Calculated properties

| Crystal | Symmetry | System | Theory | Remark | Result | experiment |
|---|---|---|---|---|---|---|
| orthorhombic Y2AlSe | Cmcm, orthorhombic | - | r2SCAN | - | mean atomic volume 24.6 Å³ per atom | - |
| rhombohedral manganese(III) sulfate | R-3, rhombohedral | - | r²SCAN+U | without LO-TO splitting | highest-frequency Γ mode without LO–TO splitting 1281 1/cm | - |
| monoclinic BeBO3 | P21/c, monoclinic | - | r2SCAN | - | mean atomic volume 10.5 Å³ per atom | - |
| monoclinic CuNb2Te4 | Pm, monoclinic | - | r2SCAN | - | mean atomic volume 24.9 Å³ per atom | - |
| alpha-quartz germanium dioxide | P3121, trigonal | hafnium-on-germanium substitution neighboring an yttrium-on-germanium substitution (HfGe–YGe) | PBE0 | Hf_Ge–Y_Ge(0) is lower with its parts further apart; the host may rearrange around Hf_Ge–Y_Ge(+1); a lower state of Hf_Ge–Y_Ge(+1) may be missing | E(+1/0) - E_VBM 1.70 eV | - |
| beta-uranium trioxide | - | - | MS2 | - | mean atomic volume 15.2 Å³ per atom | UO3 (Pm-3m): volume = 18.06 Å³/atom (diffraction) |
| orthorhombic YRhPd4 | Cmmm, orthorhombic | - | r2SCAN | - | Y 4d partial density of states at the Fermi level per eV per Y atom 0.23; Pd 4d partial density of states at the Fermi level per eV per Pd atom 0.66; Rh 4d partial density of states at the Fermi level per eV per Rh atom 1.25 | - |
| monoclinic Ag3P11 | Cm, monoclinic | - | r2SCAN | signs depend on the cell's orientation | nonlinear optical coefficient d32 -38.8 pm/V; nonlinear optical coefficient d33 33.8 pm/V; nonlinear optical coefficient d11 12.5 pm/V; nonlinear optical coefficient d12 9.55 pm/V; nonlinear optical coefficient d13 4.32 pm/V; nonlinear optical coefficient d31 -3.69 pm/V | - |
| tetragonal Y5Rh4Ga | P4/mmm, tetragonal | - | r2SCAN | - | imaginary part of the interband dielectric function at 3 eV 10; imaginary part of the interband dielectric function at 5 eV 9.5 | - |
| orthorhombic CaYCr2O8 | F222, orthorhombic | - | r²SCAN+U | - | electron density-of-states effective mass 2.9 m₀; conduction-band effective DOS at 300 K 1.2e+20 per cm³; ΔE to next CB (same spin) 0.14 eV; spin splitting between the conduction band edges 0.17 eV; hole mass 6.7 m₀; mdh* 7.3 m₀ | - |
| rhombohedral Cs2K2BeBi2 | R-3m, rhombohedral | - | HSE06 | - | calculated E_gap 0.97 eV | - |
| LaGaTeSe | Pm | 2 + 2 superlattice | r2SCAN | - | formation enthalpy -1.39 eV per atom | - |
| tetragonal SrCa2YbSb2O | I4mm, tetragonal | - | r²SCAN+rVV10 | - | minimum Ca–O interatomic distance 2.36 angstrom; minimum Yb–O interatomic distance 2.40 angstrom; minimum Sr–O interatomic distance 3.09 angstrom; minimum Sr–Sb interatomic distance 3.20 angstrom; minimum Ca–Sb interatomic distance 3.23 angstrom | - |
| cubic Tb4RhCd | F-43m, cubic | - | r2SCAN | - | elastic shear modulus 29.1 GPa; E 75.6 GPa; Poisson's ratio 0.30; density ρ 9.03 g/cm3; bulk modulus (K) 62.6 GPa; universal elastic anisotropy index 0.00 | - |
| MoSi2-type TaNi2 | - | - | PBEsol+DMFT | - | largest screened d-shell local moment in the paramagnetic phase 0.039 μ_B; max. d-shell μ_inst 1.039 μ_B; quasiparticle mass enhancement factor m*/mb 1.156 | - |
| triclinic Ag6ZnGa | P-1, triclinic | - | r2SCAN | - | CIELAB lightness L* 91; CIE a* 1; b* (CIELAB color) 6; CIE 1976 a,b chroma 6 | - |
| tetragonal CrFe2Ru | P4/mmm, tetragonal | - | r2SCAN | - | Cr 3d partial density of states at the Fermi level per eV per Cr atom 0.76; Fe 3d partial density of states at the Fermi level per eV per Fe atom 0.95; Ru 4d partial density of states at the Fermi level per eV per Ru atom 0.77 | - |
| triclinic LiNpSn2Cl8 | P-1, triclinic | - | r²SCAN+rVV10 | - | Np spin moment magnitude (with SOC) 3.55 μ_B; net spin moment with SOC 3.88 μB per formula unit | - |
| monoclinic ordered Ti2Si0.5Sn0.5 | C2/m, monoclinic | keeping the Ti4AlSn lattice | HSE06 | - | calculated E_gap 0.00 eV | - |
| tetragonal strontium trisulfide | P-421m, tetragonal | - | r2SCAN | - | temperature coefficient of the band gap at 300 K -0.85 meV/K; ΔEg(ZPR) -203 meV; vibrational correction to the energy gap at 300 K including zero-point motion -374 meV; change in band gap from 0 to 300 K -171 meV; average electronic dielectric constant 5.70 | - |
| trigonal Cs3Mg2PuBr9 | P-3m1, trigonal | - | r²SCAN+U | - | energy above hull (E_hull) 28 meV atom⁻¹; density ρ 4.53 g/cm3 | - |
| Ge0.25Si0.75/Ge0.46875Si0.53125 interface, coherently strained to (001)-oriented Ge0.25Si0.75 | - | - | HSE06 + spin-orbit coupling | - | hole barrier from Ge0.25Si0.75 into Ge0.46875Si0.53125 -0.221 eV; calculated Eg(Si0.75Ge0.25) 1.02 eV; calculated Eg(Si0.53125Ge0.46875) 0.920 eV | - |
| amorphous Zr0.48Al0.32Hf0.2O1.84 | - | - | r2SCAN | a learned potential made the glass | static k value 19.825 | - |
| monoclinic HfSnSe2Te2 | C2/m, monoclinic | - | rVV10 | - | cell parameter a 14.46 angstrom; cell parameter along the b axis 3.930 angstrom; lattice constant c 7.309 angstrom; density ρ 6.558 g/cm3; nearest-neighbor distance averaged over all atoms 2.840 angstrom; β angle of the conventional unit cell 120.0 ° | - |
| tetragonal Nb4MoGe3 | I4/mcm, tetragonal | - | r2SCAN | - | average QTAIM atomic volume of Nb 15.2 Å³; average QTAIM atomic volume of Mo 16.1 Å³; average QTAIM atomic volume of Ge 17.8 Å³ | - |
| LiGaO2 | Pna21 | holes | HSE06 + spin-orbit coupling | - | thermopower at 300 K for a doping level of 1e+18 cm⁻³ 596 μV K⁻¹; thermopower at 300 K for a doping level of 1e+19 cm⁻³ 399 μV K⁻¹; thermopower at 300 K for a doping level of 1e+20 cm⁻³ 216 μV K⁻¹; thermopower at 300 K for a doping level of 1e+21 cm⁻³ 106 μV K⁻¹ | - |
| spinel magnesium scandium selenide | - | - | Meep, on r²SCAN with the gap of HSE06 | - | metalens zone efficiency at 532 nm 65.1 % | - |
| tetragonal CaAgZnF6 | P42nm, tetragonal | - | r2SCAN | - | electron band mass 16.00 m₀ | - |
| orthorhombic FeBi2 | Pnnm, orthorhombic | - | r²SCAN+rVV10 | - | density of states N(E) averaged over approximately EF ± 0.2 eV 0.490 states/eV per atom; spin polarisation of the electronic states near the Fermi level -5.82 %; largest local spin magnetic moment μ_spin 2.521 μ_B | - |
| Cd4ZnSe5 | I-4m2 | - | r²SCAN+rVV10 | - | elastic shear modulus 16 GPa; E 45 GPa | - |
| orthorhombic La3InS6 | P21212, orthorhombic | 300 K | r2SCAN | - | frequency at 50% cumulative lattice thermal conductivity 42 1/cm; frequency at 90% cumulative lattice thermal conductivity 110 1/cm | - |
| monoclinic CH8BeF4LiNO | P21/c, monoclinic | - | r²SCAN+rVV10 | - | average QTAIM charge of Li 0.91 e; average QTAIM charge of Be 1.78 e; average QTAIM charge of C 0.29 e; average QTAIM charge of O -1.28 e; average QTAIM charge of N -1.13 e; average QTAIM charge of H 0.37 e | - |